{"formula": "CdSO3", "sg": "P2_1/c", "xc": "r2SCAN", "distance to the next valence band [eV]": 0.16}
{"formula": "C8H20N22O6", "sg": "P-1", "xc": "r2SCAN+rVV10", "hole mass (along b) [m_e]": 1.4}
{"formula": "BaSrCa2P2O", "sg": "I4mm", "case": "-1% uniaxial strain along [001]", "xc": "PBEsol", "lowest optical phonon at the zone centre (negative if imaginary) [cm⁻¹]": 80.19}
{"formula": "Li2PbGeCl6", "sg": "R3", "xc": "r2SCAN+rVV10", "hole mass (in the ab plane) [m_e]": 6.2, "hole mass (along c) [m_e]": 9.4}
{"formula": "Cs4CaZn3F12", "sg": "R-3m", "xc": "HSE06", "computed band gap [eV]": 7.66}
{"formula": "Cs5NbS4F2", "sg": "Amm2", "xc": "HSE06", "computed least direct gap [eV]": 3.75, "computed band gap with spin-orbit coupling [eV]": 3.75}
{"formula": "VMo3N4", "sg": "P-3m1", "xc": "HSE12s", "volume [Å³ per atom]": 9.4}
{"formula": "Sr3LaMn2W2O12", "sg": "P1", "case": "at 300 K", "xc": "r2SCAN+U", "lattice thermal conductivity [W/(m K)]": 2.7, "isotopically pure lattice thermal conductivity [W/(m K)]": 2.7, "lattice thermal conductivity in 100 nm grains [W/(m K)]": 2.0, "lattice thermal diffusivity [mm²/s]": 1.0, "isochoric heat capacity [MJ/(m³ K)]": 2.59, "heat capacity weighted anharmonic linewidth percent of frequency": 3.4}
{"formula": "B2 NiGa", "xc": "r2SCAN", "rms displacement along one axis at 298 K (Ni) [Å]": 0.103, "rms displacement along one axis at 298 K (Ga) [Å]": 0.084}
{"formula": "Dy2Co12P7", "sg": "P-6", "xc": "r2SCAN", "states at the Fermi level per eV per atom of its element (Dy 5d)": 0.30, "states at the Fermi level per eV per atom of its element (Co 3d)": 0.37, "states at the Fermi level per eV per atom of its element (P 3p)": 0.17}
{"formula": "Ba8PtSi2O14", "sg": "C2/m", "xc": "r2SCAN", "distance to the next valence band [eV]": 0.02}
{"formula": "C2H6Cl5SeTa", "sg": "Cmc2_1", "xc": "ωB97X", "computed smallest direct gap [eV]": 8.171}
{"formula": "PbMoF6", "sg": "P-1", "xc": "r2SCAN", "bulk modulus [GPa]": 51}
{"formula": "Tl15Sr16AuBr32Cl16", "sg": "P1", "xc": "r2SCAN+rVV10", "energy of formation [eV per atom]": -1.92}
{"formula": "Pna21 MgSiN2(120) on P-31m Li2ZrF6(10-11)", "xc": "r2SCAN+rVV10 with HSE06 band edges", "valence offset (film less substrate) [eV]": 5.15, "conduction offset (film less substrate) [eV]": 1.75}
{"formula": "YScTe2", "sg": "P-3m1", "xc": "r2SCAN+rVV10", "elastic constant (C11) [GPa]": 95.1, "elastic constant (C12) [GPa]": 36.5, "elastic constant (C13) [GPa]": 62.8, "elastic constant (C33) [GPa]": 113, "elastic constant (C44) [GPa]": 63.9, "elastic constant (C14) [GPa]": -3.6}
{"formula": "Sc2VRu5Si2", "sg": "P4/mbm", "xc": "r2SCAN", "net moment [μB per atom]": 0.00}
{"formula": "half-Heusler MnCuSb", "xc": "r2SCAN", "interband ε2 (0.5 eV)": 11, "interband ε2 (0.75 eV)": 13, "interband ε2 (1 eV)": 13, "interband ε2 (1.25 eV)": 21, "interband ε2 (1.5 eV)": 24, "interband ε2 (2 eV)": 19}
{"formula": "Hg0.886Mg0.114Te", "sg": "F-43m", "case": "random-alloy phase", "xc": "r2SCAN+rVV10", "mean nearest neighbour distances (Hg–Te) [Å]": 2.83, "mean nearest neighbour distances (Mg–Te) [Å]": 2.79}
{"formula": "cubic ZnS", "case": "Zn vacancy diffusion, ion charge: 2, path: the easiest", "xc": "r2SCAN on a learned potential's paths", "migration barrier [eV]": 1.27}
{"formula": "CuInAl4Se8", "sg": "C2", "xc": "r2SCAN", "strongest infrared line [cm-1]": 300, "strongest infrared line's intensity [km/mol]": 866, "total infrared intensity [km/mol]": 4041, "highest polar longitudinal frequency [cm-1]": 417}
{"formula": "VRh8Ga2", "sg": "C2/m", "xc": "r2SCAN", "nearest neighbours (Rh–Ga) [Å]": 2.57, "nearest neighbours (Rh–Rh) [Å]": 2.59, "nearest neighbours (V–Rh) [Å]": 2.59}
{"formula": "Ge2TeSe", "sg": "Pmc21", "xc": "r2SCAN + spin-orbit coupling", "remark": "The undoped crystal's own electrons and holes change the coefficient by 10 μV/K or more up to 10¹⁹ per cm³ at 600 K and up to 10²⁰ at 900 K, and the second set's often at heavier doping and lower temperature too. Those values hang on the gap, and on giving electrons and holes the same relaxation time. r2SCAN usually makes a gap too narrow. HSE06 gives these bands a gap of 0.36 eV", "undoped conductivity over relaxation time (300 K) [×10¹⁸ per Ω m s]": 0.017, "undoped conductivity over relaxation time (600 K) [×10¹⁸ per Ω m s]": 0.78, "undoped conductivity over relaxation time (900 K) [×10¹⁸ per Ω m s]": 3.7}
{"formula": "Li2MgPd2ZnGa2", "sg": "P-4m2", "xc": "r2SCAN", "interband ε2 (3 eV)": 11, "interband ε2 (5 eV)": 4.7}
{"formula": "orthorhombic NaAlF4 (010)/cubic GaP (100) heterojunction", "xc": "r2SCAN+rVV10 with HSE06 band edges", "valence offset (film less substrate) [eV]": -5.47, "conduction offset (film less substrate) [eV]": 1.61}
{"formula": "GaTi2V2S8", "sg": "Imm2", "xc": "r2SCAN", "plasma frequency [eV]": 0.22, "rms Fermi velocity [×10⁵ m/s]": 1.09, "lowest plasma frequency [eV]": 0.09, "highest plasma frequency [eV]": 0.27, "resistivity times mean free path along best axis [×10⁻¹⁶ Ω m²]": 924}
{"formula": "RbNaInCl3", "sg": "P21/m", "xc": "HSE06", "computed least direct gap [eV]": 4.10, "computed band gap with spin-orbit coupling [eV]": 4.04}
{"formula": "Sr4CoMn2O9", "sg": "P1", "xc": "r2SCAN+U", "energy above hull [meV/atom]": 0.0, "density [g/cm³]": 5.33}
{"formula": "Sc15RhMo8O48", "sg": "Fmm2", "xc": "r2SCAN", "shear modulus [GPa]": 89, "Young's modulus [GPa]": 232}
{"formula": "LaNiO3", "sg": "Imma", "xc": "PBEsol", "volume [Å³ per atom]": 10.9, "lab value": "LaNiO3 (R-3c): volume 11.25 Å³/atom (diffraction)"}
{"formula": "TlSrAsS4", "sg": "P2_1/m", "xc": "r2SCAN+rVV10 shifted to the HSE06 gap", "refractive index at 589 nm (at 30° from a)": 2.45, "refractive index at 589 nm (along b)": 2.46, "refractive index at 589 nm (at 13° from c)": 2.56}
{"formula": "V3SBr4Cl3", "sg": "Cm", "xc": "r2SCAN+U+rVV10", "net moment [μB per atom]": 0.00}